Computed values

1. Na2ScInS4 (space group P2/m): r2SCAN shifted to the HSE06 gap n(0) 2.35, electronic contribution to the dielectric constant 5.54, refractive index at 589 nm 2.51, Δn(λ → ∞) 0.161, birefringence Δn at 589 nm 0.232, direct optical absorption onset E_onset at 1 μm⁻¹ 2.80 eV
2. La₂CoNiC (space group P4/mmm, no. 123): DFT (r2SCAN) largest sphere-integrated spin magnetic moment 1.04 μ_B
3. WMo₃N₄ (space group Cmm2, no. 35): HSE12+SOC average DOS within approximately ±0.2 eV of the Fermi level 0.357 states/eV per atom
4. Y₅PdCu₄ (space group P4/mmm, no. 123): DFT (r2SCAN) E_f -0.35 eV per atom
5. Fr₂NaTlF₆ (space group Fm3̄m, no. 225): DFT (r2SCAN) formation energy relative to the convex hull 0.0 meV/atom, crystal density 6.94 g/cm^3, formation enthalpy with spin-orbit coupling -2.636 eV per atom
6. Sc4Zr2N3S3 (space group C2/c): DFT (r2SCAN) average Bader charge of Sc 1.69 e, average Bader charge of Zr 1.78 e, average Bader charge of N -2.00 e, average Bader charge of S -1.44 e
7. Sr₂AgGa (space group R3m, no. 160): DFT-PBEsol E_f -0.30 eV per atom
8. TlAgS(1 0 1) surface (space group Pnma, no. 62), outermost layer Ag, subsurface Tl₂S, from the bulk band edges: hybrid DFT (HSE06) surface ionization potential (IP) 4.52 eV
9. Na2MgPb (space group P63/mmc): DFT (r2SCAN) r.m.s. amplitude of thermal vibration of Na along the c-axis at T = 298 K 0.157 Å, r.m.s. amplitude of thermal vibration of Na transverse to the c-axis at T = 298 K 0.172 Å, r.m.s. amplitude of thermal vibration of Mg along the c-axis at T = 298 K 0.186 Å, r.m.s. amplitude of thermal vibration of Mg transverse to the c-axis at T = 298 K 0.118 Å, r.m.s. amplitude of thermal vibration of Pb along the c-axis at T = 298 K 0.135 Å, r.m.s. amplitude of thermal vibration of Pb transverse to the c-axis at T = 298 K 0.105 Å
10. NaTlMnI₆ (space group P312, no. 149): r2SCAN+U+rVV10 E_f -0.66 eV per atom
11. Gd₂ZrO₅ (space group Cmcm, no. 63): DFT (r2SCAN) me*[001] 0.57 mₑ, electron effective mass along the b axis 0.64 mₑ, me*[100] 0.69 mₑ
12. Hf₂NbZn (space group P4/mmm, no. 123): DFT (r2SCAN) reflection dip wavelength λ_dip 520 nm, reflectivity at the dip wavelength 45 %
13. Li₄LaBi₂ (space group P4₂/mnm, no. 136): hybrid DFT (HSE06) calculated electronic band gap 0.00 eV
14. GeIr₂Se₅ (space group P2/m, no. 10): r2SCAN+rVV10 shear modulus G 34.2 GPa, modulus of elasticity 84.7 GPa, Poisson's ratio ν 0.24, crystal density 8.29 g/cm^3, incompressibility K 39.1 GPa, universal elastic anisotropy (AU) 3.2
15. PdAs2 (space group Pnnm): vdW-DF2 atomic volume 21.7 A^3/atom; vs experiment: PdAs2 (Pa-3): volume 17.87 Å³/atom (diffraction)
16. K₂GaYO₄ (space group P2/m, no. 10), lattice fixed to that of K₂GaInO₄: DFT-PBEsol lowest zone-centre optic mode frequency (negative when imaginary) 107.1 cm⁻¹
17. Pt3S2 (space group R32): hybrid DFT (HSE06) calculated electronic band gap 0.00 eV
18. fcc Co(100)/YMg(100): r2SCAN+rVV10 interfacial work of separation 2.98 J m-2, closest atomic contact across the interface 2.58 Å, contact potential 1.54 eV
19. Sc2SnPo4 (space group C2/m): r2SCAN+rVV10 formation energy relative to the convex hull 45 meV/atom, cohesive energy Ec 3.89 eV per atom, crystal density 7.31 g/cm^3, formation enthalpy with spin-orbit coupling -0.689 eV per atom
20. Pd₂AuIn (space group P4/mmm, no. 123): SCAN+rVV10 average DOS within approximately ±0.4 eV of the Fermi level 0.213 states/eV per atom
21. amorphous Sn56Ga24Zn20 oxide: DFT (r2SCAN) (remark: a learned potential made the glass) static relative permittivity εr 13.478
22. GaCrGeO6 (space group P42nm), at 600 K: r2SCAN+U lattice thermal conductivity along the a axis 4.9 W/(m·K), κ_lat (b axis) 4.9 W/(m·K), lattice thermal conductivity along [001] 6.3 W/(m·K)
23. LiInGe2O6 (space group C2/c), (110) surface: r2SCAN+rVV10 surface ionization potential (IP) 7.69 eV
24. MnSbO₄ (space group I4₁md, no. 109): r2SCAN+U interband part of Im ε(ω) at a photon energy of 3 eV 1.0, interband part of Im ε(ω) at a photon energy of 5 eV 3.6
25. BaSrZnSeO₆ (space group F4̄3m, no. 216): DFT-PBEsol (remark: doubtful: the cell and its end members may not have kept one structure) ΔH_mix relative to Ba₂ZnSeO₆ (Fm3̄m) and Sr₂ZnSeO₆ (Fm3̄m) 8.561 meV/atom
26. MgO(100)/MoN(101̄0): r2SCAN+rVV10 (remark: an idealized interface; this method failed its lab check) relaxed-ion inverse interface capacitance 0.2 m²/F, relaxed-ion EOT penalty 0.1 Å
27. CaPd₆In₅ (space group Cmmm, no. 65): DFT (r2SCAN) DOS at the Fermi level 0.32 per eV per atom
28. TaMn₈Ru₃ (space group P3m1, no. 156): DFT (r2SCAN) Ta 5d electron count per atom (filled states) 4.1, band center ε_5d − EF of occupied Ta states -2.66 eV, Mn 3d electron count per atom (filled states) 5.7, band center ε_3d − EF of occupied Mn states -2.90 eV, Ru 4d electron count per atom (filled states) 7.4, band center ε_4d − EF of occupied Ru states -2.60 eV
29. MnInMoF₆ (space group P3̄1c, no. 163), calculated at 300 K: r2SCAN+U a-axis κph within one 100 nm crystallite 0.98 W/(m·K), b-axis lattice thermal conductivity of a single 100 nm grain 0.98 W/(m·K), single-grain lattice thermal conductivity κl (c axis, 100 nm grain) 0.43 W/(m·K)
30. Sc₄MgIr₂Cu (space group R3̄m, no. 166): DFT (r2SCAN) Cu quadrupolar coupling magnitude 3.03 MHz, highest ν_NQR(Cu) 1.51 MHz
31. AuCu2S2 (space group I4/mmm): rev-vdW-DF2 atomic volume 17.1 A^3/atom
32. Pd₂Ag₆Au₃ (space group P1̄, no. 2): DFT (r2SCAN) Pd 4d partial density of states at the Fermi level per eV per Pd atom 0.31, Ag 4d partial density of states at the Fermi level per eV per Ag atom 0.042, Au 5d partial density of states at the Fermi level per eV per Au atom 0.077